formula	symmetry	measured	functional	electronic part of the relative permittivity at the r²SCAN level
RbTlSe	P21/m	-	r²SCAN	5.23
BaAgSb	P63/mmc	-	r²SCAN	12.49
K3ZnPH2	R3m	-	r²SCAN	4.36
Tl$_5$Se$_2$I	I4/mcm, #140	-	r²SCAN	11.18
SnO2	P-3m1	SnO2 (rutile, P42/mnm): electronic permittivity 3.9	r²SCAN	3.73
LiSrSb	P6$_3$/mmc, #194	-	r²SCAN	8.39
Cs$_2$NiPt$_2$Se$_4$	Fmmm, #69	-	r²SCAN	6.58
Cs$_2$AsBrCl$_4$	I4mm, #107	-	r²SCAN	3.00
Sr$_2$BiSbO$_6$	R$\bar{3}$, #148	-	r²SCAN	4.60
BaTeS$_2$	P$\bar{4}$2$_1$m, #113	-	r²SCAN	7.80
PbBiHg$_2$F$_7$	P1, #1	-	r²SCAN	3.09
MoO$_3$	R3c, #161	MoO3 (Pnma): electronic permittivity 5.7	r²SCAN	5.45
CaWO4	I41/a	electronic permittivity 3.5 (single crystal, along c)	r²SCAN	3.61
RbHTe	R3m, #160	-	r²SCAN	3.27
CsLiWO4	I-4	-	r²SCAN	2.46
PbBrCl$_3$	C2/m, #12	-	r²SCAN	4.43
BiMgSe$_2$I	C2/m, #12	-	r²SCAN	7.98
Pb2TeO5	C2/c	-	r²SCAN	5.32
CuHgSCl	Pmma, #51	-	r²SCAN	5.83
AlSbO$_4$	P2/c, #13	-	r²SCAN	3.71
YCl$_3$	P6$_3$/m, #176	-	r²SCAN	3.66
Sr$_2$GaNbO$_6$	I4/mmm, #139	-	r²SCAN	4.41
α-quartz GeO2	P3121	GeO2 (P42/mnm): electronic permittivity 4.1 (in the basal plane)	r²SCAN	3.00
Ca$_3$TeO$_6$	R$\bar{3}$, #148	-	r²SCAN	3.21